Simulation summary

Formula & Symmetry & Case & Theory & Remark & Theoretical band gap [eV] & experimental value \\
\hline
SrB2O4 & Pbcn & - & HSE06 & - & 6.94 & - \\
CsAgBr2 & - & (100)-oriented slab, thickness ≈ 10 Å, Au substituted for the outermost Ag & HSE06 & - & 3.47 & - \\
NaGeTcO5 & C2/c & - & HSE06 & - & 1.06 & - \\
K3Tm3NpS8 & R-3m & - & r²SCAN+rVV10 & 4f levels left out & 1.52 & - \\
Ga3AlO6 & P-1 & - & HSE06 & - & 4.63 & Al0.5Ga1.5O3 (alloy, monoclinic beta, C2/m): band gap 5.15 eV (film, XPS energy loss onset) \\
NaCl-type cadmium(II) telluride & - & +1.5% (111) biaxial strain & optB88-vdW & - & 0.00 & unstrained CdTe (F-43m): band gap 1.56 eV (0 K) \\
lanthanum orthoantimonate(001) surface & C2/c & 6.1 Å thin film & r²SCAN+D4 & - & 2.67 & - \\
NbF4 & I4/mmm & - & HSE06 & - & 0.00 & - \\
Ti2Zr2Se7Te & Pm & - & vdW-DF & - & 0.00 & - \\
CdHgZn2Te4 & I-4 & - & HSE06 & - & 1.36 & - \\
CsMg3CdBi3 & Pmm2 & - & HSE06 & - & 0.92 & - \\
Pb7BiAl16Te32 & I422 & - & HSEsol & - & 0.00 & - \\
Sc2InN(001) surface & Cmcm & 9.0 Å thin film & r²SCAN+D3(BJ)-ATM & - & 0.00 & - \\
RbZnAuTe2 & Cmme & +2.4% biaxial strain in the (010) plane & r²SCANh & - & 2.02 & - \\
NbWCN & Pm & -1.5% biaxial strain parallel to (001), zero out-of-plane strain & PBEsol & - & 0.00 & - \\
Ta3Mo & - & (001)-oriented slab, roughly 11 Å in thickness, a {332} face of the cubic parent, outermost tantalum substituted with hafnium & HSE06 & - & 0.00 & - \\